Simulation summary

Within DFT-r2SCAN, Ca3Pt4As4 [Pmmm, #47] is found to have a G of 26.6 GPa, a modulus of elasticity in tension of 73.1 GPa, a Poisson ratio of 0.38, a ρ of 9.04 g/cm³, a bulk modulus of elasticity of 92.1 GPa and a universal anisotropy of 6.3. Within DFT-r2SCAN, Cu3Ag [P4/nmm, #129] is found to have a G of 33.7 GPa, a modulus of elasticity in tension of 93.7 GPa, a Poisson ratio of 0.39, a ρ of 9.59 g/cm³, a bulk modulus of elasticity of 140 GPa and a universal anisotropy of 7.7. La2(CN2)3 [R-3c, #167] was studied in DFT-r2SCAN, where its G equals 13.0 GPa, its modulus of elasticity in tension equals 36.7 GPa, its Poisson ratio equals 0.41, its ρ equals 3.10 g/cm³, its bulk modulus of elasticity equals 60.9 GPa and its universal anisotropy equals 3.5. Experimentally, AlF3 (R-3c) has a bulk modulus of 53.06 GPa (powder, 295 K, diamond-anvil X-ray diffraction). Experimentally, AlF3 (trigonal, R-3c) has a density of 3.1 g/cm³. Within DFT-r2SCAN, β-AlF3 is found to have a G of 67.3 GPa, a modulus of elasticity in tension of 140 GPa, a Poisson ratio of 0.04, a ρ of 2.86 g/cm³, a bulk modulus of elasticity of 48.2 GPa and a universal anisotropy of 0.65.